Calculated properties

formula & space group & case & method & average volume per atom [Å3/atom] & measured \\
\hline
dhcp Ag & - & P63/mmc starting geometry & optB86b-vdW & 17.1 & volume 18.04 Å³/atom (diffraction) \\
YFe2B2 & Fddd & - & PBE & 12.2 & - \\